Calculated properties

formula, space group, theory, result, expt.
UAuGa, P6_3/mmc, r2SCAN, energy above the ground-state hull 0.0 meV atom⁻¹; atomization energy per atom 4.37 eV/atom; total density of states (TDOS) at E_F 0.47 per eV per atom; Sommerfeld parameter γ from the bare DOS at E_F 3.30 mJ/(mol K²); mass per unit volume 14.13 g/cc; E_form (SOC) -0.472 eV/atom, -
Mn3NiAs4, P2/m, r2SCAN, energy above the ground-state hull 53 meV atom⁻¹; atomization energy per atom 3.59 eV/atom; total density of states (TDOS) at E_F 0.59 per eV per atom; Sommerfeld parameter γ from the bare DOS at E_F 11.12 mJ/(mol K²); mass per unit volume 6.71 g/cc, -
Ti4Ni15Ga, P4/mmm, r2SCAN, energy above the ground-state hull 2 meV atom⁻¹; atomization energy per atom 5.00 eV/atom; total density of states (TDOS) at E_F 0.27 per eV per atom; Sommerfeld parameter γ from the bare DOS at E_F 12.6 mJ/(mol K²); mass per unit volume 8.38 g/cc, -
YPt8P2, C2/m, r2SCAN, energy above the ground-state hull 0.0 meV atom⁻¹; atomization energy per atom 5.83 eV/atom; total density of states (TDOS) at E_F 0.40 per eV per atom; Sommerfeld parameter γ from the bare DOS at E_F 10.4 mJ/(mol K²); mass per unit volume 15.94 g/cc; E_form (SOC) -0.673 eV/atom, -
Ag6CuF12, R-3, r2SCAN, energy above the ground-state hull 9 meV atom⁻¹; atomization energy per atom 3.05 eV/atom; total density of states (TDOS) at E_F 0.35 per eV per atom; Sommerfeld parameter γ from the bare DOS at E_F 15.8 mJ/(mol K²); mass per unit volume 5.79 g/cc, -
VPd12Al3, P4/mmm, r2SCAN, energy above the ground-state hull 25 meV atom⁻¹; atomization energy per atom 4.58 eV/atom; total density of states (TDOS) at E_F 0.67 per eV per atom; Sommerfeld parameter γ from the bare DOS at E_F 25.3 mJ/(mol K²); mass per unit volume 10.09 g/cc, -
Ca3Tl5, Cmcm, r2SCAN, energy above the ground-state hull 1 meV atom⁻¹; atomization energy per atom 2.49 eV/atom; total density of states (TDOS) at E_F 0.40 per eV per atom; Sommerfeld parameter γ from the bare DOS at E_F 7.52 mJ/(mol K²); mass per unit volume 8.30 g/cc; E_form (SOC) -0.464 eV/atom, -
Ca3Ni2Zn9, Immm, r2SCAN, energy above the ground-state hull 50 meV atom⁻¹; atomization energy per atom 2.31 eV/atom; total density of states (TDOS) at E_F 0.44 per eV per atom; Sommerfeld parameter γ from the bare DOS at E_F 14.7 mJ/(mol K²); mass per unit volume 5.67 g/cc, -
Sc5HfN6, C2/m, r2SCAN, energy above the ground-state hull 0.0 meV atom⁻¹; atomization energy per atom 6.80 eV/atom; total density of states (TDOS) at E_F 0.13 per eV per atom; Sommerfeld parameter γ from the bare DOS at E_F 3.6 mJ/(mol K²); mass per unit volume 5.93 g/cc; E_form (SOC) -2.196 eV/atom, -
Na2EuZnSb2, Pmc2_1, r2SCAN+rVV10, energy above the ground-state hull 0.0 meV atom⁻¹; atomization energy per atom 2.72 eV/atom; total density of states (TDOS) at E_F 0.07 per eV per atom; Sommerfeld parameter γ from the bare DOS at E_F 0.96 mJ/(mol K²); mass per unit volume 5.25 g/cc; E_form (SOC) -0.731 eV/atom, -
La5In, Cmmm, r2SCAN, energy above the ground-state hull 39 meV atom⁻¹; atomization energy per atom 3.90 eV/atom; total density of states (TDOS) at E_F 1.11 per eV per atom; Sommerfeld parameter γ from the bare DOS at E_F 15.72 mJ/(mol K²); mass per unit volume 6.56 g/cc, -
La2CuPN, P2_1/m, r2SCAN, energy above the ground-state hull 97 meV atom⁻¹; atomization energy per atom 5.23 eV/atom; total density of states (TDOS) at E_F 0.43 per eV per atom; Sommerfeld parameter γ from the bare DOS at E_F 5.05 mJ/(mol K²); mass per unit volume 6.40 g/cc, -
Sc3Zn2Ga3, Cmcm, r2SCAN, energy above the ground-state hull 48 meV atom⁻¹; atomization energy per atom 3.53 eV/atom; total density of states (TDOS) at E_F 0.40 per eV per atom; Sommerfeld parameter γ from the bare DOS at E_F 7.52 mJ/(mol K²); mass per unit volume 5.48 g/cc, -
Mo2Ga3Al4, C2/m, r2SCAN, energy above the ground-state hull 72 meV atom⁻¹; atomization energy per atom 4.00 eV/atom; total density of states (TDOS) at E_F 0.30 per eV per atom; Sommerfeld parameter γ from the bare DOS at E_F 6.39 mJ/(mol K²); mass per unit volume 6.24 g/cc, -
Mn3N2 (trimanganese dinitride), R-3c, r2SCAN, energy above the ground-state hull 115 meV atom⁻¹; atomization energy per atom 4.32 eV/atom; total density of states (TDOS) at E_F 0.27 per eV per atom; Sommerfeld parameter γ from the bare DOS at E_F 3.20 mJ/(mol K²); mass per unit volume 5.96 g/cc, -
RhIr2Zn8, Immm, r2SCAN, energy above the ground-state hull 49 meV atom⁻¹; atomization energy per atom 3.14 eV/atom; total density of states (TDOS) at E_F 0.28 per eV per atom; Sommerfeld parameter γ from the bare DOS at E_F 7.3 mJ/(mol K²); mass per unit volume 10.8 g/cc; E_form (SOC) -0.269 eV/atom, -
Li3In2, R-3m, r2SCAN, energy above the ground-state hull 0.0 meV atom⁻¹; atomization energy per atom 2.28 eV/atom; total density of states (TDOS) at E_F 0.20 per eV per atom; Sommerfeld parameter γ from the bare DOS at E_F 2.35 mJ/(mol K²); mass per unit volume 4.39 g/cc, -
Hf3FeIr2, Cmmm, r2SCAN, energy above the ground-state hull 49 meV atom⁻¹; atomization energy per atom 7.08 eV/atom; total density of states (TDOS) at E_F 0.56 per eV per atom; Sommerfeld parameter γ from the bare DOS at E_F 7.98 mJ/(mol K²); mass per unit volume 15.96 g/cc; E_form (SOC) -0.751 eV/atom, -
Ni4RhPd4, I4/mmm, r2SCAN, energy above the ground-state hull 46 meV atom⁻¹; atomization energy per atom 4.46 eV/atom; total density of states (TDOS) at E_F 0.96 per eV per atom; Sommerfeld parameter γ from the bare DOS at E_F 20.34 mJ/(mol K²); mass per unit volume 10.77 g/cc, -
Y2BiSe, R-3m, r2SCAN+rVV10, energy above the ground-state hull 25 meV atom⁻¹; atomization energy per atom 5.05 eV/atom; total density of states (TDOS) at E_F 0.42 per eV per atom; Sommerfeld parameter γ from the bare DOS at E_F 3.92 mJ/(mol K²); mass per unit volume 7.09 g/cc; E_form (SOC) -1.554 eV/atom, -
La5Co2B6, R-3m, r2SCAN, energy above the ground-state hull 16 meV atom⁻¹; atomization energy per atom 5.49 eV/atom; total density of states (TDOS) at E_F 0.43 per eV per atom; Sommerfeld parameter γ from the bare DOS at E_F 13.1 mJ/(mol K²); mass per unit volume 6.58 g/cc, -
Sc2ZrPt2, P4/mbm, r2SCAN, energy above the ground-state hull 102 meV atom⁻¹; atomization energy per atom 6.03 eV/atom; total density of states (TDOS) at E_F 0.88 per eV per atom; Sommerfeld parameter γ from the bare DOS at E_F 10.40 mJ/(mol K²); mass per unit volume 9.62 g/cc; E_form (SOC) -1.003 eV/atom, -
La2AuZn, Fm-3m, r2SCAN, energy above the ground-state hull 51 meV atom⁻¹; atomization energy per atom 3.75 eV/atom; total density of states (TDOS) at E_F 0.71 per eV per atom; Sommerfeld parameter γ from the bare DOS at E_F 6.72 mJ/(mol K²); mass per unit volume 8.37 g/cc; E_form (SOC) -0.574 eV/atom, -
CaAg4In4, I4/m, r2SCAN, energy above the ground-state hull 114 meV atom⁻¹; atomization energy per atom 2.70 eV/atom; total density of states (TDOS) at E_F 0.31 per eV per atom; Sommerfeld parameter γ from the bare DOS at E_F 6.66 mJ/(mol K²); mass per unit volume 7.44 g/cc, -
fluorite-type americium(IV) oxide (AmO2), -, r2SCAN, energy above the ground-state hull 0.0 meV atom⁻¹; atomization energy per atom 5.75 eV/atom; total density of states (TDOS) at E_F 0.70 per eV per atom; Sommerfeld parameter γ from the bare DOS at E_F 4.92 mJ/(mol K²); mass per unit volume 11.72 g/cc; E_form (SOC) -3.211 eV/atom, "density = 11.68 g/cm³, formation enthalpy = -932.3 kJ/mol, or -3.221 eV/atom (298 K, solution calorimetry)"
Zr3SnP, Cmcm, r2SCAN, energy above the ground-state hull 69 meV atom⁻¹; atomization energy per atom 5.71 eV/atom; total density of states (TDOS) at E_F 0.60 per eV per atom; Sommerfeld parameter γ from the bare DOS at E_F 7.05 mJ/(mol K²); mass per unit volume 6.54 g/cc; E_form (SOC) -0.972 eV/atom, -
Nb4Fe3Si5, Amm2, r2SCAN, energy above the ground-state hull 46 meV atom⁻¹; atomization energy per atom 5.78 eV/atom; total density of states (TDOS) at E_F 0.40 per eV per atom; Sommerfeld parameter γ from the bare DOS at E_F 11.4 mJ/(mol K²); mass per unit volume 7.05 g/cc, -
CaNi2AsN, Cmcm, r2SCAN, energy above the ground-state hull 30 meV atom⁻¹; atomization energy per atom 4.40 eV/atom; total density of states (TDOS) at E_F 0.52 per eV per atom; Sommerfeld parameter γ from the bare DOS at E_F 6.15 mJ/(mol K²); mass per unit volume 5.97 g/cc, -
Ca13Al14, C2/m, r2SCAN, energy above the ground-state hull 2 meV atom⁻¹; atomization energy per atom 3.16 eV/atom; total density of states (TDOS) at E_F 0.50 per eV per atom; Sommerfeld parameter γ from the bare DOS at E_F 31.9 mJ/(mol K²); mass per unit volume 2.14 g/cc, -
Mg2Co5GaB2, P4/mbm, r2SCAN, energy above the ground-state hull 16 meV atom⁻¹; atomization energy per atom 4.41 eV/atom; total density of states (TDOS) at E_F 0.40 per eV per atom; Sommerfeld parameter γ from the bare DOS at E_F 9.4 mJ/(mol K²); mass per unit volume 6.85 g/cc, -
V3W, Immm, r2SCAN, energy above the ground-state hull 4 meV atom⁻¹; atomization energy per atom 5.54 eV/atom; total density of states (TDOS) at E_F 1.27 per eV per atom; Sommerfeld parameter γ from the bare DOS at E_F 11.96 mJ/(mol K²); mass per unit volume 10.05 g/cc; E_form (SOC) -0.039 eV/atom, -
IrCl4F6, P2_1/c, r2SCAN+rVV10, energy above the ground-state hull 3 meV atom⁻¹; atomization energy per atom 2.77 eV/atom; total density of states (TDOS) at E_F 0.30 per eV per atom; Sommerfeld parameter γ from the bare DOS at E_F 7.9 mJ/(mol K²); mass per unit volume 3.73 g/cc; E_form (SOC) -1.131 eV/atom, -